Simulation summary

RbAg3TiSe4 (space group P-43m, #215) by r²SCAN+rVV10 => E_form -0.7 eV atom⁻¹
NbMo4Cr (space group P4/mmm) by DFT (r2SCAN) => computed energy band gap 0.0 eV
Cs2NaBiBr6 (space group P21/c, #14) by r²SCAN+rVV10 => average Bader charge of Cs 0.87 e, average Bader charge of Na 0.87 e, average Bader charge of Bi 1.55 e, average Bader charge of Br -0.69 e
EuMn4Al8 (space group I4/mmm, #139) by DFT (r2SCAN) => optical reflectivity R at 450 nm 51 %, optical reflectivity R at 550 nm 49 %, optical reflectivity R at 633 nm 50 %, optical reflectivity R at 650 nm 51 %
Cu4Zn2SiGeS8 (space group C2), +3% uniaxial strain along [010] by MACE-MPA-0 (machine-learned potential) => E(ε) − E(0) 2.731 meV per atom, σ_uniaxial (tensile > 0) 1.606 GPa
Ti4CN2 (space group Cmmm, #65) by DFT (r2SCAN) => computed energy band gap 0.0 eV
Ag2HgSiSe2S2 (space group C2, #5), (110) slab by r²SCAN+rVV10 => surface energy σ 0.4 J/m2
BaNiGe (space group C2/m, #12) by DFT (r2SCAN) => size of the Ni NMR quadrupolar coupling CQ 13.9 MHz, highest nuclear quadrupole resonance frequency of nickel 7.02 MHz, principal component of the electric field gradient at the germanium site 10.8 ×10²¹ V/m², Ge-site field-gradient asymmetry parameter 0.82, size of the Ge NMR quadrupolar coupling CQ 51.0 MHz, highest nuclear quadrupole resonance frequency of germanium 8.01 MHz
K2SrCeSe4 (space group P2/m), at 600 K by r²SCAN+rVV10 => median group velocity of heat-carrying phonons along the direction of highest thermal conductivity 1.4 km/s, median lifetime of heat-carrying phonons along the direction of highest thermal conductivity 5.0 ps
Sr2HoSbO6 (space group P21/c), at 300 K by DFT (r2SCAN) => third-order force as a percentage of the second-order force for classical thermal displacements 14, Γ_4ph as a percentage of Γ_total for heat-carrying phonons 10, percentage contribution of tunneling to thermal conductivity 11
ScWN3 (space group P21/m, #11), O substituting for N (O(N)), 2e site (0.21, 0.25, 0.61) by r²SCAN with HSE06 band edges => transition level ε(0/+) measured from the VBM 2.17 eV, transition level ε(0/+) measured down from the CBM 0.41 eV
Cu2AlSe2S (space group Cc) by DFT (r2SCAN) => average volume of copper atoms by Bader partitioning 14.1 Å^3, average volume of aluminum atoms by Bader partitioning 6.1 Å^3, average volume of selenium atoms by Bader partitioning 30.4 Å^3, average volume of sulfur atoms by Bader partitioning 25.6 Å^3
Cd3Zn2Se4Te (space group Imm2, #44) by PBE0-1/3 => computed energy band gap 2.4 eV
CN (space group Pnnm, #58), biaxially strained by -4.5% in the (010) plane by hybrid DFT (HSE06) (remark: without LO-TO splitting) => highest optical phonon frequency at Γ 1547 1/cm; vs measured: unstrained CN (Pbca): highest zone-centre phonon = 2340 cm⁻¹ (20 K, Raman spectroscopy)
P212121 KAs(001) on R-3m KErS2(0001) by r²SCAN+rVV10 => work of separation per unit area 0.596 J/m2, d_min (film–substrate) 2.95 angstrom, interface dipole barrier 1.59 eV
CrNb2Te6 (space group C2/m) by r²SCAN+rVV10 => Fermi-level density of states g(EF) in the presence of SOC 0.44 per eV per atom